Compound & Space group & Case & Functional & Remark & Result & experiment \\
\hline
strontium silver germanide Sr$_{2}$AgGe$_{3}$ & Fmmm, No. 69 & - & r2SCAN & - & worst-axis resistivity scaling figure of merit ρ$_{0}$ × λ 146 ×10⁻¹⁶ Ω m² & - \\
SnH$_{3}$Cl & Cmc2$_{1}$, No. 36 & - & r2SCAN+D3(BJ) & - & formation enthalpy -0.17 eV per atom & - \\
CaCm2H8 & Immm & - & r2SCAN shifted to the HSE06 gap & - & RI (long-wavelength limit) 2.76; high-frequency dielectric constant ε$_{∞}$ 7.63; n(589 nm) 3.10; long-wavelength Δn 0.337; optical anisotropy Δn (589 nm) 0.378; direct absorption onset at α = 1 μm⁻¹ 1.72 eV & - \\
Sc$_{2}$IrPt intermetallic & P4/mmm, No. 123 & - & r2SCAN & - & V$_{zz}$(Sc) -1.24 ×10²¹ V/m²; asymmetry parameter of the electric field gradient at Sc 0.24; magnitude of the Sc quadrupole coupling constant 6.61 MHz; max. NQR freq. (Sc) 1.41 MHz & - \\
β-Pd$_{3}$Nb & - & - & r2SCAN & - & volume per atom 15.3 Å³ per atom & volume = 15.06 Å³/atom (diffraction) \\
C$_{12}$H$_{14}$O$_{4}$Zn & Cc, No. 9 & - & r2SCAN+rVV10 & - & distance to the convex hull 95 meV/atom; cohesion energy 4.87 eV per atom; mass per unit volume 1.84 g/cc & - \\
Sc$_{5}$AsS$_{4}$ & Immm, No. 71 & - & r2SCAN+rVV10 & - & shear modulus 63 GPa; Young's modulus 157 GPa & - \\
Pt$_{2}$AuIn intermetallic & P4/mmm, No. 123 & - & r2SCAN & - & lowest zone-centre optic mode frequency (negative when imaginary) 84.73 cm-1 & - \\
4H-SiC & - & substitutional Cl impurity at the C site adjacent to a substitutional P impurity at the C site & HSE06 & - & association energy (positive = bound) for Cl$_{\mathrm{C}}$[2+] + P$_{\mathrm{C}}$[+] -> (Cl$_{\mathrm{C}}$–P$_{\mathrm{C}}$)[3+] -0.80 eV; association energy (positive = bound) for Cl$_{\mathrm{C}}$[+] + P$_{\mathrm{C}}$[+] -> (Cl$_{\mathrm{C}}$–P$_{\mathrm{C}}$)[2+] -0.31 eV; association energy (positive = bound) for Cl$_{\mathrm{C}}$[0] + P$_{\mathrm{C}}$[+] -> (Cl$_{\mathrm{C}}$–P$_{\mathrm{C}}$)[+] -0.17 eV; association energy (positive = bound) for Cl$_{\mathrm{C}}$[-] + P$_{\mathrm{C}}$[+] -> (Cl$_{\mathrm{C}}$–P$_{\mathrm{C}}$)[0] 0.14 eV; association energy (positive = bound) for Cl$_{\mathrm{C}}$[-] + P$_{\mathrm{C}}$[+] + e⁻ -> (Cl$_{\mathrm{C}}$–P$_{\mathrm{C}}$)[-] 0.19 eV & - \\
orthorhombic Co$_{2}$Si & - & dilute Rh solute & r2SCAN & it replaces Co & enthalpy of solution at saturation 0.40 eV; volume change 5.0 Å³ per solute atom & - \\
orthorhombic ScLaO$_{3}$ & - & substitutional Pr impurity at the La site, in the growth regime where the defect forms most readily & r2SCAN with HSE06 band edges & - & E$_{form}$ at the VBM (q = 0) -0.02 eV & - \\
Ba2Lu2O5 & P4/mmm & - & mTASK & - & orientationally averaged effective hole mass (harmonic average) 1.520 mₑ & - \\
strontium lanthanum palladium arsenide SrLaPd$_{2}$As$_{2}$ & P-3m1, No. 164 & - & vdW-DF3-opt2 & - & volume per atom 22.9 Å³ per atom & - \\
nickel vanadium sulfide NiV$_{2}$S$_{4}$ & C2/m, No. 12 & (001) surface plane, thickness t = 15.6 Å & PBEsol & - & surface energy σ 1.81 J m-2 & - \\
gallium chromium selenide GaCrSe$_{3}$ & Pnma, No. 62 & at a temperature of 300 K & r2SCAN & - & 100 × F$_{cubic}$/F$_{harmonic}$ at classical thermal displacements 17; percent of heat-carrying phonon scattering due to four-phonon processes 5; coherence contribution to lattice thermal conductivity in percent 1 & - \\
Be$_{2}$Ge$_{2}$AsP$_{3}$ & C2, No. 5 & - & HSE06 & - & electron Fermi-surface complexity factor calculated with the HSE06 hybrid functional 1.7; smallest principal electron effective mass (HSE06) 0.34 mₑ; m$_{e}$* (HSE06, heaviest direction) 0.72 mₑ; min[E$_{CB2}$(k) − E$_{CB1}$(k)] for k near the CBM (HSE06) 0.02 eV; assured electron complexity factor (HSE06) 1.7; assured m*$_{DOS}$,e (HSE06) 0.61 mₑ & - \\